DFT results

r²SCAN gives Li3Pt4Al in P-6m2 a volume of 13.7 Å³ per atom.
r2SCAN+rVV10 predicts that ThReAl in Imm2 has a magnetic moment of 0.00 μB per atom.
GGA-PBE gives Ti3Cu in Pm-3m a shear modulus of 7 GPa and a Young's modulus of 20 GPa.
r2SCAN, for the best-conducting or the mean polarisation gives Ti2Mo3S10 in P3m1 a photon energy at which transitions between bands give an ε2 of 1 for the best-conducting or the mean polarisation of 0.79 eV.
r2SCAN+rVV10 gives ThNI (0 0 1) in P4/nmm a surface semilocal ionisation energy of 6.12 eV and a surface semilocal electron affinity of 3.15 eV.
r²SCAN gives CeLu in R-3m a density of 9.22 g/cm³, an energy above competing phases of 35 meV/atom, a cohesive energy of 4.12 eV/atom and a states at Fermi level of 1.43 per eV per atom.
PBEsol with the coupling to phonons gives LuCu4Ag in F-43m a Sommerfeld coefficient γ of 10.72 mJ/(mol K²).
Measurements on W (Im-3m) find a C44 of 160.8 GPa (bcc, 298 K), a Poisson's ratio of 0.284 (bcc), a longitudinal speed of sound of 5174 m/s, a transverse speed of sound of 2840 m/s, or 2.84 km/s (bcc) and a Debye temperature of 383 K (compiled low-temperature limit). GGA-PBEsol predicts that W in Im-3m has an elastic constant C44 of 148.5 GPa, a Poisson's ratio (Hill average) of 0.296, a longitudinal speed of sound in a polycrystal of 5.240 km/s, a transverse speed of sound in a polycrystal of 2.823 km/s and an elastic Debye temperature of 374.6 K.
PBEsol+DMFT at 600 K with U = 7.4 eV and a fixed double counting predicts that LaNi8 in R-3m (u: 7.4, double counting: fixed, kelvin: 600) has a magnetic ions' share of the states at the poorer edge of the gap by DMFT, taken as 0 if there is no gap or a wide band sets it of 0.0 %.
r²SCAN predicts that TlYb2AsTe4 in Cmm2 has a calculated band gap of 0.06 eV.
r2SCAN+rVV10 predicts that Tl4IBr3 in Im-3m has a density of 7.60 g/cm³, an energy above competing phases of 15 meV/atom and a cohesive energy of 2.80 eV/atom.
In experiments on unstrained BeO (P63mc), the band gap is 10.6 eV. HSE predicts that beta-BeO (+0.75% shear strain between [100] and [001]) has a calculated smallest direct gap of 9.141 eV.
Experimentally, BAs (F-43m) has a band gap of 1.82 eV (zincblende). HSE predicts that zinc-blende BAs has a calculated band gap of 1.82 eV.
the Bethe-Salpeter equation (on r2SCAN's bands, from G0W0's gap) gives CdB21N21 in P-6 (gap: G0W0) a calculated photon energy of the first bright exciton (counted from G0W0's gap) of 4.93 eV.
r2SCAN, averaged at 300 K predicts that AsTeI in P3m1 has a mean hole mass of 0.55 mₑ.
r²SCAN predicts that TlPaO4 in R-3m has a static dielectric constant of 29.7.
GLLB-SC gives rock-salt CaSe in Fm-3m (+2.25% uniaxial strain along [001], other dimensions held) a hole mass (harmonic mean over directions) of 0.485 m_e.
r²SCAN gives Ti5P3H in P63/mcm a density of 4.80 g/cm³, an energy above competing phases of 26 meV/atom, a cohesive energy of 5.12 eV/atom and a states at Fermi level of 0.60 per eV per atom.
a learned potential, which relaxed it where DFT didn't predicts that CaMg4Hg in Cmcm has a volume, as a learned potential alone relaxes it of 24.91 Å³ per atom, a formation energy, as a learned potential alone relaxes it of -0.194 eV per atom and an energy above rivals, as a learned potential alone relaxes it of 38 meV per atom.
When RuAs2 (Pnnm) is measured, a = 5.428, b = 6.183, c = 2.969 Å (diffraction, on the paper's own axes). When unstrained RuAs2 (loellingite, Pnnm) is measured, the density is 8.364 g/cm³ (298 K). GGA-PBEsol gives marcasite-type RuAs2 in Pnnm (+2% biaxial strain in the (001) plane) a lattice constant a of 5.541 Å, a lattice constant b of 6.295 Å, a lattice constant c of 2.937 Å, a density of 8.136 g/cm³, a mean distance to the nearest neighbour of 2.481 Å and a shortest distance from Ru to its first shell of neighbours of 2.481 Å.
GGA-PBEsol gives Sr4Te3O in Pm-3m a bulk modulus of 39 GPa.
r²SCAN predicts that ErAu in Pm-3m (remark: 4f moments left out) has a magnetic moment of 0.00 μB per atom.
r²SCAN gives Hf2ZrO6 in P-3m1 a formation energy of -3.71 eV per atom.
r²SCAN gives SnLa2TiO6 in R-3 a volume of 14.4 Å³ per atom.
In experiments on AlSb (F-43m), the bulk modulus is 59.2 GPa (298 K, adiabatic). GGA-PBEsol predicts that zinc-blende AlSb has a bulk modulus of 54 GPa.
GGA-PBEsol predicts that W2Al3 in I4/mmm has a volume of 15.2 Å³ per atom.
DFT-LDA gives LiAg7 in Fm-3m (+0.8% uniaxial strain along [110]) a volume of 15.8 Å³ per atom.
r²SCAN gives RbLaRu2O6 in R32 a volume of 12.4 Å³ per atom.
r²SCAN predicts that Li2F in P-3m1 has a resistivity times mean free path, ρλ (along c) of 292.6 10⁻¹⁶ Ω m².
r²SCAN predicts that LaNi6Si2 in Cmcm has a density of 7.23 g/cm³, an energy above competing phases of 112 meV/atom, a cohesive energy of 5.00 eV/atom and a states at Fermi level of 0.73 per eV per atom.
Experiment gives BaMn2P2 (I4/mmm) a volume of 21.29 Å³/atom (diffraction). r²SCAN gives BaMn2P2 in P-3m1 a volume of 22.9 Å³ per atom.
PBEsol, harmonic gives HfAu4 in P21/m a top of the phonon spectrum by PBEsol of 159 cm⁻¹, a most imaginary phonon (negative, or 0 if there is none) by PBEsol of 0 cm⁻¹, a lowest optical phonon at Γ (negative if imaginary) by PBEsol of 53 cm⁻¹, a mean frequency of Au's vibrations by PBEsol of 96 cm⁻¹, a root-mean-square displacement of Au along one axis at 298 K by PBEsol of 0.079 Å and a root-mean-square displacement of Au along one axis at 0 K by PBEsol of 0.0319 Å.